DFT results

a Pourbaix diagram (r2SCAN+rVV10, with tabulated energies of ions and oxides) run on orthorhombic tin(II) sulfide [Pnma, No. 62], pH: 7 finished: driving force to decompose in water at pH 7 and 1.23 V = 5.39 eV per atom, share of its atoms other than O and H that dissolve or leave as gas at pH 7 and 1.23 V = 50 %, volume of the solids with oxygen that it turns into at pH 7 and 1.23 V, over its own = 0.7
a Pourbaix diagram (r2SCAN, with tabulated energies of ions and oxides) run on MgAl2S4 [Imma], pH: 7 finished: driving force to decompose in water at pH 7 and 1.23 V = 5.57 eV per atom, share of its atoms other than O and H that dissolve or leave as gas at pH 7 and 1.23 V = 71 %